Simulation summary

Crystal, Symmetry, Functional, Intrinsic resistivity at 300 K [μΩ cm], observed
hexagonal Zr2CSb, "P63/mmc, #194", DFT-r2SCAN, 27, -
CaFe4Al8, I4/mmm, DFT-PBEsol, 23, -
alpha-tungsten hemicarbide, "P-3m1, #164", DFT-r2SCAN, 16, W2C (β): resistivity = 81 μΩ cm (293 K)
RuB2, Pmmn, DFT-r2SCAN, 28, "resistivity = 22.5 μΩ cm (orthorhombic layered, puckered boron honeycomb, 315 K, electrical transport)"